Simulation summary

r2SCAN+D4 run on tetragonal NaBH4 (space group P42/nmc) (remark: in the model cell's axes, which needn't be the real crystal's) finished: stiffness matrix element C11 = 46.4 GPa, stiffness matrix element C12 = 8.3 GPa, stiffness matrix element C13 = 11.4 GPa, stiffness matrix element C33 = 50.3 GPa, stiffness matrix element C44 = 10.2 GPa, stiffness matrix element C66 = 10.4 GPa
PBEsol run on tetragonal MnFeHfGe2 (space group I-4m2) finished: stiffness matrix element C11 = 228.0 GPa, stiffness matrix element C12 = 148.5 GPa, stiffness matrix element C13 = 130.7 GPa, stiffness matrix element C33 = 241.8 GPa, stiffness matrix element C44 = 72.41 GPa, ν_H = 0.331
PBEsol run on tetragonal TiW2Ga (space group P4/mmm) (remark: doubtful: the cell is unstable against strain in DFT) finished: stiffness matrix element C11 = 252.2 GPa, stiffness matrix element C12 = 292.3 GPa, stiffness matrix element C13 = 136.6 GPa, stiffness matrix element C33 = 319.8 GPa, stiffness matrix element C44 = 80.12 GPa
SevenNet-l3i5+D3(BJ) (machine-learned potential) run on tetragonal Cs3AlF6 (space group I4/mmm) finished: stiffness matrix element C11 = 39.69 GPa, stiffness matrix element C12 = 6.07 GPa, stiffness matrix element C13 = 25.18 GPa, stiffness matrix element C33 = 63.29 GPa, stiffness matrix element C44 = 11.58 GPa
PBEsol run on tetragonal K2TlVSe4 (space group I-42m) finished: stiffness matrix element C11 = 37.48 GPa, stiffness matrix element C12 = 7.89 GPa, stiffness matrix element C13 = 7.76 GPa, stiffness matrix element C33 = 59.03 GPa, stiffness matrix element C44 = 0.17 GPa
MACE-MPA-0 (machine-learned potential) run on cubic MnPtCoGe (space group F-43m) (remark: doubtful: the cell is unstable against strain in DFT) finished: stiffness matrix element C11 = 149.4 GPa, stiffness matrix element C12 = 191.7 GPa, stiffness matrix element C44 = 47.23 GPa
PBEsol run on tetragonal Pd4SnSb (space group P4mm) (remark: doubtful: the cell is unstable against strain in DFT) finished: stiffness matrix element C11 = 163.8 GPa, stiffness matrix element C12 = 139.7 GPa, stiffness matrix element C13 = 122.5 GPa, stiffness matrix element C33 = 239.7 GPa, stiffness matrix element C44 = -92.40 GPa
LDA run on inverse spinel MgFe2O4 (space group Imma) (remark: in the model cell's axes, which needn't be the real crystal's) finished: stiffness matrix element C11 = 240 GPa, stiffness matrix element C12 = 115 GPa, stiffness matrix element C13 = 117 GPa, stiffness matrix element C33 = 272 GPa, stiffness matrix element C44 = 91.4 GPa, stiffness matrix element C66 = 51.2 GPa
SevenNet-0 (machine-learned potential) run on tetragonal ZrNiAuSi2 (space group I-4m2), on the lattice of ZrNiCuSi2 finished: stiffness matrix element C11 = 285.2 GPa, stiffness matrix element C12 = 286.3 GPa, stiffness matrix element C13 = 250.4 GPa, stiffness matrix element C33 = 359.2 GPa, stiffness matrix element C44 = 52.31 GPa
PBEsol run on rhombohedral SrHfF6 (space group R-3m) (remark: doubtful: the cell is unstable against strain in DFT) finished: stiffness matrix element C11 = 82.97 GPa, stiffness matrix element C12 = 74.02 GPa, stiffness matrix element C13 = 29.68 GPa, stiffness matrix element C33 = 99.98 GPa, stiffness matrix element C44 = 6.29 GPa
MACE-MPA-0 (machine-learned potential) run on trigonal Bi2SiN2O2 (space group P-3m1) finished: stiffness matrix element C11 = 105.9 GPa, stiffness matrix element C12 = 66.08 GPa, stiffness matrix element C13 = 78.06 GPa, stiffness matrix element C33 = 205.3 GPa, stiffness matrix element C44 = -0.77 GPa
PET-MAD-S 1.6 (machine-learned potential) run on Na2ZnSiSe4 (space group I-4), at 2 GPa finished: stiffness matrix element C11 = 79.56 GPa, stiffness matrix element C12 = 33.47 GPa, stiffness matrix element C13 = 33.79 GPa, stiffness matrix element C33 = 32.70 GPa, stiffness matrix element C44 = 19.28 GPa
MACE-MPA-0 (machine-learned potential) run on Ti6C (space group P-31m), on the lattice of Sc6C finished: stiffness matrix element C11 = 6.86 GPa, stiffness matrix element C12 = 15.11 GPa, stiffness matrix element C13 = -8.43 GPa, stiffness matrix element C33 = 20.87 GPa, stiffness matrix element C44 = -2.76 GPa
SevenNet-l3i5 (machine-learned potential) run on tetragonal Mn4Fe (space group I4/m) (remark: doubtful: it relaxed to a cell whose proportions differ from the given one's by over 8%) finished: stiffness matrix element C11 = 336.9 GPa, stiffness matrix element C12 = 85.29 GPa, stiffness matrix element C13 = 203.7 GPa, stiffness matrix element C33 = 313.8 GPa, stiffness matrix element C44 = 168.8 GPa, highest Γ-point phonon frequency of the simulation cell = 269.2 cm^-1
HSE06+D3 run on cubic Li (space group Im-3m) (remark: from a calculation that gave no moduli) finished: stiffness matrix element C11 = 15.2 GPa, stiffness matrix element C12 = 15.6 GPa, stiffness matrix element C13 = 15.6 GPa, stiffness matrix element C33 = 15.2 GPa, stiffness matrix element C44 = 10.7 GPa, stiffness matrix element C66 = 10.7 GPa [experiment: C11 = 13.5 GPa (cubic, single crystal, 298 K, adiabatic), C12 = 11.3 GPa (bcc, single crystal, 195 K, adiabatic), C44 = 8.8 GPa (298 K, EBSD-coupled nanoindentation)]
PBEsol run on tetragonal Na2N3Br (space group P4/mbm) finished: stiffness matrix element C11 = 49.13 GPa, stiffness matrix element C12 = 41.73 GPa, stiffness matrix element C13 = 2.75 GPa, stiffness matrix element C33 = 58.65 GPa, stiffness matrix element C44 = -2.84 GPa